Simulation summary

ScCo₅P₃ (Pnma, orthorhombic) by r2SCAN (remark: metallic, and in good metals electrons carry most of the heat) → B/G ratio 1.78, longitudinal acoustic velocity 7.35 km s⁻¹, S-wave velocity V_S 4.16 km s⁻¹, average sound velocity 4.63 km s⁻¹, T_Debye 611 K, glass limit of κ_lat 1.7 W/(m K)
MgS (P4₂/mnm, tetragonal) by r2SCAN → B/G ratio 4.40, longitudinal acoustic velocity 5.99 km s⁻¹, S-wave velocity V_S 2.50 km s⁻¹, average sound velocity 2.83 km s⁻¹, T_Debye 293 K, glass limit of κ_lat 0.74 W/(m K)
Cu₃AlTe₄ (I4̄2m, tetragonal) by r2SCAN+rVV10 (remark: metallic, and in good metals electrons carry most of the heat) → B/G ratio 4.45, longitudinal acoustic velocity 3.70 km s⁻¹, S-wave velocity V_S 1.54 km s⁻¹, average sound velocity 1.74 km s⁻¹, T_Debye 175 K, glass limit of κ_lat 0.43 W/(m K)
C₇H₆NNaO₃S₂ (P2₁2₁2₁, orthorhombic) by r2SCAN+rVV10 → B/G ratio 1.81, longitudinal acoustic velocity 3.77 km s⁻¹, S-wave velocity V_S 2.13 km s⁻¹, average sound velocity 2.37 km s⁻¹, T_Debye 315 K, glass limit of κ_lat 0.89 W/(m K)
V₄Pd (Fmmm, orthorhombic) by r2SCAN (remark: metallic, and in good metals electrons carry most of the heat) → B/G ratio 4.02, longitudinal acoustic velocity 5.91 km s⁻¹, S-wave velocity V_S 2.55 km s⁻¹, average sound velocity 2.88 km s⁻¹, T_Debye 360 K, glass limit of κ_lat 1.1 W/(m K)
C₂₀H₁₆N₂O₈ (P1̄, triclinic) by r2SCAN+rVV10 → B/G ratio 2.30, longitudinal acoustic velocity 3.78 km s⁻¹, S-wave velocity V_S 1.98 km s⁻¹, average sound velocity 2.22 km s⁻¹, T_Debye 313 K, glass limit of κ_lat 0.97 W/(m K)
Ca₅Cu₂Rh₂O₁₂ (P1, triclinic) by r2SCAN → B/G ratio 2.48, longitudinal acoustic velocity 5.76 km s⁻¹, S-wave velocity V_S 2.95 km s⁻¹, average sound velocity 3.30 km s⁻¹, T_Debye 422 K, glass limit of κ_lat 1.2 W/(m K)
Zn₂Ti₃O₈ (R3̄m, rhombohedral) by r2SCAN → B/G ratio 2.62, longitudinal acoustic velocity 7.16 km s⁻¹, S-wave velocity V_S 3.60 km s⁻¹, average sound velocity 4.04 km s⁻¹, T_Debye 538 K, glass limit of κ_lat 1.6 W/(m K)
BaVN₂ (Cmce, orthorhombic) by r2SCAN → B/G ratio 2.92, longitudinal acoustic velocity 5.02 km s⁻¹, S-wave velocity V_S 2.43 km s⁻¹, average sound velocity 2.74 km s⁻¹, T_Debye 320 K, glass limit of κ_lat 0.85 W/(m K)
YMn₄B₄ (P2/c, monoclinic) by r2SCAN (remark: metallic, and in good metals electrons carry most of the heat) → B/G ratio 1.30, longitudinal acoustic velocity 7.37 km s⁻¹, S-wave velocity V_S 4.54 km s⁻¹, average sound velocity 5.01 km s⁻¹, T_Debye 671 K, glass limit of κ_lat 1.9 W/(m K)
BaCaGeO₄ (P2₁/m, monoclinic) by r2SCAN → B/G ratio 2.41, longitudinal acoustic velocity 4.62 km s⁻¹, S-wave velocity V_S 2.39 km s⁻¹, average sound velocity 2.67 km s⁻¹, T_Debye 315 K, glass limit of κ_lat 0.82 W/(m K)
Y₂MgMnO₆ (P2₁/c, monoclinic) by r2SCAN+U → B/G ratio 1.78, longitudinal acoustic velocity 7.65 km s⁻¹, S-wave velocity V_S 4.33 km s⁻¹, average sound velocity 4.82 km s⁻¹, T_Debye 648 K, glass limit of κ_lat 1.8 W/(m K)
Ca₃TeO₆ (R3̄, rhombohedral) by r2SCAN → B/G ratio 2.18, longitudinal acoustic velocity 6.66 km s⁻¹, S-wave velocity V_S 3.55 km s⁻¹, average sound velocity 3.97 km s⁻¹, T_Debye 489 K, glass limit of κ_lat 1.3 W/(m K)
Hf₄C₂TeSe (P6̄m2, hexagonal) by r2SCAN (remark: metallic, and in good metals electrons carry most of the heat) → B/G ratio 1.42, longitudinal acoustic velocity 5.13 km s⁻¹, S-wave velocity V_S 3.09 km s⁻¹, average sound velocity 3.42 km s⁻¹, T_Debye 398 K, glass limit of κ_lat 0.96 W/(m K)
Zn₂P₄O₁₂·8H₂O (P1̄, triclinic) by r2SCAN → B/G ratio 2.31, longitudinal acoustic velocity 4.96 km s⁻¹, S-wave velocity V_S 2.60 km s⁻¹, average sound velocity 2.91 km s⁻¹, T_Debye 408 K, glass limit of κ_lat 1.3 W/(m K)
HfNiAl₂ (Cmcm, orthorhombic) by r2SCAN (remark: metallic, and in good metals electrons carry most of the heat) → B/G ratio 1.75, longitudinal acoustic velocity 5.70 km s⁻¹, S-wave velocity V_S 3.24 km s⁻¹, average sound velocity 3.61 km s⁻¹, T_Debye 432 K, glass limit of κ_lat 1.1 W/(m K)
Mg₂GeSe₄ (I4̄2m, tetragonal) by r2SCAN+rVV10 → B/G ratio 2.58, longitudinal acoustic velocity 3.56 km s⁻¹, S-wave velocity V_S 1.80 km s⁻¹, average sound velocity 2.02 km s⁻¹, T_Debye 200 K, glass limit of κ_lat 0.44 W/(m K)
ZnMnTi₂O₆ (R3, rhombohedral) by r2SCAN+U → B/G ratio 2.79, longitudinal acoustic velocity 7.44 km s⁻¹, S-wave velocity V_S 3.66 km s⁻¹, average sound velocity 4.11 km s⁻¹, T_Debye 557 K, glass limit of κ_lat 1.7 W/(m K)
Zn₂(SO₃)(SO₄) (P1̄, triclinic) by r2SCAN → B/G ratio 2.65, longitudinal acoustic velocity 5.25 km s⁻¹, S-wave velocity V_S 2.63 km s⁻¹, average sound velocity 2.95 km s⁻¹, T_Debye 379 K, glass limit of κ_lat 1.1 W/(m K)
Ni₅In (Cmmm, orthorhombic) by r2SCAN (remark: metallic, and in good metals electrons carry most of the heat) → B/G ratio 2.36, longitudinal acoustic velocity 5.48 km s⁻¹, S-wave velocity V_S 2.85 km s⁻¹, average sound velocity 3.19 km s⁻¹, T_Debye 415 K, glass limit of κ_lat 1.2 W/(m K)
Ba₂P₂O₇ (P1, triclinic) by r2SCAN → B/G ratio 2.17, longitudinal acoustic velocity 4.69 km s⁻¹, S-wave velocity V_S 2.51 km s⁻¹, average sound velocity 2.80 km s⁻¹, T_Debye 336 K, glass limit of κ_lat 0.88 W/(m K)
NbC (P6₃/mmc, hexagonal) by r2SCAN (remark: metallic, and in good metals electrons carry most of the heat) → B/G ratio 1.78, longitudinal acoustic velocity 8.38 km s⁻¹, S-wave velocity V_S 4.75 km s⁻¹, average sound velocity 5.28 km s⁻¹, T_Debye 702 K, glass limit of κ_lat 2.0 W/(m K) [measured: NbC (Fm-3m): Debye temperature 790 K (calorimetric, T³ term of the low-temperature heat capacity)]
Eu2SnS4 (Pbam) by r2SCAN+rVV10 (remark: metallic, and in good metals electrons carry most of the heat) → B/G ratio 1.85, longitudinal acoustic velocity 4.47 km s⁻¹, S-wave velocity V_S 2.50 km s⁻¹, average sound velocity 2.78 km s⁻¹, T_Debye 288 K, glass limit of κ_lat 0.64 W/(m K)
YMgRh₄Al₂ (P4/mmm, tetragonal) by r2SCAN (remark: metallic, and in good metals electrons carry most of the heat) → B/G ratio 2.16, longitudinal acoustic velocity 5.72 km s⁻¹, S-wave velocity V_S 3.06 km s⁻¹, average sound velocity 3.42 km s⁻¹, T_Debye 411 K, glass limit of κ_lat 1.1 W/(m K)
Mn2FeAlO6 (P1) by r2SCAN+U → B/G ratio 2.43, longitudinal acoustic velocity 7.95 km s⁻¹, S-wave velocity V_S 4.10 km s⁻¹, average sound velocity 4.59 km s⁻¹, T_Debye 638 K, glass limit of κ_lat 2.0 W/(m K)
Cu₂O(SeO₃)₂ (Pba2, orthorhombic) by r2SCAN+rVV10 → B/G ratio 1.59, longitudinal acoustic velocity 4.16 km s⁻¹, S-wave velocity V_S 2.43 km s⁻¹, average sound velocity 2.70 km s⁻¹, T_Debye 349 K, glass limit of κ_lat 0.95 W/(m K)
Fe₂NiAl₃ (Pmmm, orthorhombic) by r2SCAN (remark: metallic, and in good metals electrons carry most of the heat) → B/G ratio 1.72, longitudinal acoustic velocity 6.50 km s⁻¹, S-wave velocity V_S 3.72 km s⁻¹, average sound velocity 4.13 km s⁻¹, T_Debye 531 K, glass limit of κ_lat 1.4 W/(m K)
BaBeAsH (P4/nmm, tetragonal) by r2SCAN → B/G ratio 1.55, longitudinal acoustic velocity 4.53 km s⁻¹, S-wave velocity V_S 2.67 km s⁻¹, average sound velocity 2.96 km s⁻¹, T_Debye 328 K, glass limit of κ_lat 0.76 W/(m K)
Ba₂AgZn₄Ga₃ (P4̄m2, tetragonal) by r2SCAN (remark: metallic, and in good metals electrons carry most of the heat) → B/G ratio 1.97, longitudinal acoustic velocity 3.72 km s⁻¹, S-wave velocity V_S 2.04 km s⁻¹, average sound velocity 2.28 km s⁻¹, T_Debye 241 K, glass limit of κ_lat 0.55 W/(m K)
ScMnNi (Imma, orthorhombic) by r2SCAN (remark: metallic, and in good metals electrons carry most of the heat) → B/G ratio 1.69, longitudinal acoustic velocity 5.82 km s⁻¹, S-wave velocity V_S 3.34 km s⁻¹, average sound velocity 3.71 km s⁻¹, T_Debye 448 K, glass limit of κ_lat 1.1 W/(m K)
Li₄Ca₃Si₂N₆ (C2/m, monoclinic) by r2SCAN → B/G ratio 1.37, longitudinal acoustic velocity 8.57 km s⁻¹, S-wave velocity V_S 5.21 km s⁻¹, average sound velocity 5.76 km s⁻¹, T_Debye 769 K, glass limit of κ_lat 2.1 W/(m K)
Ca2Cu2Si (C2/c) by r2SCAN (remark: metallic, and in good metals electrons carry most of the heat) → B/G ratio 1.91, longitudinal acoustic velocity 5.10 km s⁻¹, S-wave velocity V_S 2.83 km s⁻¹, average sound velocity 3.15 km s⁻¹, T_Debye 349 K, glass limit of κ_lat 0.83 W/(m K)